First-principles data

Calculations on Mg2ScO2(BO3) in Pbam with DFT (r2SCAN) yield a ∂Eg/∂p of 13.5 meV/GPa, a calculated band gap volume deformation potential of -2.12 eV, a calculated derivative of the smallest direct gap with respect to ln V of -2.09 eV and a bulk modulus of 157 GPa.

With DFT (r2SCAN), we obtain for Ti2Gd2O7 in Fd-3m, no. 227 a ∂Eg/∂p of 11.1 meV/GPa, a calculated band gap volume deformation potential of -2.24 eV, a calculated derivative of the smallest direct gap with respect to ln V of -2.14 eV, a relative change in magnetic moment per unit volumetric strain, (dM/M)/(dV/V) of 0.03 and a bulk modulus of 202 GPa. Experimentally, Ti2Gd2O7 (Fd-3m) has a bulk modulus of 176 GPa (high-pressure X-ray diffraction).

Calculations on C10H8MnN6O4S2 in P-1, no. 2 with r2SCAN+rVV10 yield a ∂Eg/∂p of -45.8 meV/GPa, a calculated band gap volume deformation potential of 0.75 eV, a calculated derivative of the smallest direct gap with respect to ln V of 0.70 eV, a relative change in magnetic moment per unit volumetric strain, (dM/M)/(dV/V) of 0.06 and a bulk modulus of 16.4 GPa.

With DFT (r2SCAN), we obtain for CuLiO in I4/mmm, no. 139 a ∂Eg/∂p of -26.3 meV/GPa, a calculated band gap volume deformation potential of 2.04 eV and a bulk modulus of 77.7 GPa.

With r2SCAN+rVV10, we obtain for Al3Te3I in Pnma a ∂Eg/∂p of -47.7 meV/GPa, a calculated band gap volume deformation potential of 0.76 eV, a calculated derivative of the smallest direct gap with respect to ln V of 0.96 eV and a bulk modulus of 16.0 GPa.

Calculations on PbAg2GeS4 in Ama2, no. 40 with DFT (r2SCAN) yield a ∂Eg/∂p of -121 meV/GPa, a calculated band gap volume deformation potential of 3.89 eV and a bulk modulus of 32.2 GPa.

Calculations on RhFe3Zn2O8 in R-3m, no. 166 with r2SCAN+U yield a ∂Eg/∂p of -1.0 meV/GPa, a calculated band gap volume deformation potential of 0.20 eV, a calculated derivative of the smallest direct gap with respect to ln V of 0.22 eV, a relative change in magnetic moment per unit volumetric strain, (dM/M)/(dV/V) of 0.03 and a bulk modulus of 189 GPa.

With r2SCAN+rVV10, we obtain for β-PbCsBr3 a ∂Eg/∂p of -132 meV/GPa, a calculated band gap volume deformation potential of 2.87 eV, a calculated derivative of the smallest direct gap with respect to ln V of 2.87 eV and a bulk modulus of 21.8 GPa. As measured, PbCsBr3 (orange 3D perovskite, Pnma) has a bulk modulus of 15 GPa (single crystal, high-pressure single-crystal XRD).

With DFT (r2SCAN), we obtain for TiZnF6 in R-3, no. 148 a ∂Eg/∂p of -87.2 meV/GPa, a calculated band gap volume deformation potential of 1.39 eV, a calculated derivative of the smallest direct gap with respect to ln V of 0.84 eV and a bulk modulus of 15.9 GPa.

With DFT (r2SCAN), we obtain for MgNaF3 in Pnma, no. 62 a ∂Eg/∂p of 96.4 meV/GPa, a calculated band gap volume deformation potential of -7.51 eV, a calculated derivative of the smallest direct gap with respect to ln V of -7.88 eV and a bulk modulus of 77.9 GPa. Experimentally, it has a bulk modulus of 75.7 GPa (orthorhombic perovskite, single crystal, 298 K, adiabatic).

Calculations on CuS2C2N2 in P-1, no. 2 with r2SCAN+rVV10 yield a ∂Eg/∂p of -86.9 meV/GPa, a calculated band gap volume deformation potential of 1.41 eV, a calculated derivative of the smallest direct gap with respect to ln V of 1.17 eV, a relative change in magnetic moment per unit volumetric strain, (dM/M)/(dV/V) of 0.16 and a bulk modulus of 16.2 GPa.

With r2SCAN+U+rVV10, we obtain for C6H12CaMnO12 in C2/c, no. 15 a ∂Eg/∂p of -78.3 meV/GPa, a calculated band gap volume deformation potential of 2.32 eV, a calculated derivative of the smallest direct gap with respect to ln V of 2.26 eV, a relative change in magnetic moment per unit volumetric strain, (dM/M)/(dV/V) of 0.00 and a bulk modulus of 29.6 GPa.

Calculations on NdP3O9·3H2O in P-6 with DFT (r2SCAN) (remark: 4f levels left out) yield a ∂Eg/∂p of 107 meV/GPa, a calculated band gap volume deformation potential of -4.10 eV, a calculated derivative of the smallest direct gap with respect to ln V of -4.70 eV and a bulk modulus of 38.2 GPa.

With DFT (r2SCAN), we obtain for Ca2MnWN4 in Pmn21 a ∂Eg/∂p of -9.7 meV/GPa, a calculated band gap volume deformation potential of 0.97 eV, a calculated derivative of the smallest direct gap with respect to ln V of 0.52 eV, a relative change in magnetic moment per unit volumetric strain, (dM/M)/(dV/V) of 0.20 and a bulk modulus of 99.4 GPa.

Calculations on Ti3Bi4O12 in Aea2, no. 41 with DFT (r2SCAN) yield a ∂Eg/∂p of -13.8 meV/GPa, a calculated band gap volume deformation potential of 1.05 eV, a calculated derivative of the smallest direct gap with respect to ln V of 2.03 eV and a bulk modulus of 76.2 GPa.

With DFT (r2SCAN), we obtain for ZnCuGe2O6 in C2/c, no. 15 a ∂Eg/∂p of -14.4 meV/GPa, a calculated band gap volume deformation potential of 1.32 eV, a relative change in magnetic moment per unit volumetric strain, (dM/M)/(dV/V) of -0.06 and a bulk modulus of 91.2 GPa.

Calculations on cubic TaBiBa2O6 in Fm-3m, no. 225 with DFT (r2SCAN) yield a ∂Eg/∂p of -22.7 meV/GPa, a calculated band gap volume deformation potential of 3.20 eV, a calculated derivative of the smallest direct gap with respect to ln V of 3.20 eV and a bulk modulus of 141 GPa.

With DFT (r2SCAN), we obtain for distorted perovskite HfCaS3 a ∂Eg/∂p of -12.0 meV/GPa, a calculated band gap volume deformation potential of 0.93 eV, a calculated derivative of the smallest direct gap with respect to ln V of 0.93 eV and a bulk modulus of 77.0 GPa.

With r2SCAN+rVV10, we obtain for Cu2InAlTe4 in I-4 a ∂Eg/∂p of 66.8 meV/GPa, a calculated band gap volume deformation potential of -3.69 eV, a calculated derivative of the smallest direct gap with respect to ln V of -3.83 eV and a bulk modulus of 55.3 GPa.

With r2SCAN+rVV10, we obtain for ScBiS2 in P1, no. 1 a ∂Eg/∂p of -129 meV/GPa, a calculated band gap volume deformation potential of 5.86 eV, a calculated derivative of the smallest direct gap with respect to ln V of 1.90 eV and a bulk modulus of 45.6 GPa.

Calculations on ZnBaB2O5 in C2, no. 5 with DFT (r2SCAN) yield a ∂Eg/∂p of 62.3 meV/GPa, a calculated band gap volume deformation potential of -3.42 eV, a calculated derivative of the smallest direct gap with respect to ln V of -3.52 eV and a bulk modulus of 54.9 GPa.

Calculations on VY3O6 in Cmc21, no. 36 with r2SCAN+U yield a ∂Eg/∂p of -6.5 meV/GPa, a calculated band gap volume deformation potential of 0.84 eV, a calculated derivative of the smallest direct gap with respect to ln V of 0.46 eV, a relative change in magnetic moment per unit volumetric strain, (dM/M)/(dV/V) of 0.18 and a bulk modulus of 129 GPa.

With DFT (r2SCAN), we obtain for VCdAgO4 in Pnma, no. 62 a ∂Eg/∂p of 10.5 meV/GPa, a calculated band gap volume deformation potential of -1.10 eV, a calculated derivative of the smallest direct gap with respect to ln V of -1.29 eV and a bulk modulus of 105 GPa.

Calculations on Ba3SeS2 in Immm, no. 71 with r2SCAN+rVV10 yield a ∂Eg/∂p of -34.6 meV/GPa, a calculated band gap volume deformation potential of 1.54 eV, a calculated derivative of the smallest direct gap with respect to ln V of 2.30 eV and a bulk modulus of 44.4 GPa.